With PET-OMAD-S (machine-learned potential), we obtain for rock-salt ScP (space group Fm$\bar{3}$m) a Hill-averaged shear modulus G$_H$ of 58.77 GPa, a modulus of elasticity (Hill average) of 147.6 GPa, a C11 of 240.7 GPa, a C12 of 30.80 GPa, a C44 of 39.03 GPa and a highest phonon frequency at q = 0 for the cell used in the calculation of 330.4 cm^-1.

With r2SCAN+rVV10, we obtain for PbGaO(BO$_3$) (space group Pnma) an atomic volume of 12.0 Å³ per atom. Experiment gives it a volume of 12.14 Å³/atom (299 K, diffraction).

With DFT (r2SCAN), we obtain for CaSn (space group Cmcm) a G of 26 GPa and a modulus of elasticity of 64 GPa.

With DFT-PBE, we obtain for B1 ScAs (-1.2% (001) biaxial strain) a ρ × λ parallel to the c axis of 37.04 10⁻¹⁶ Ω m².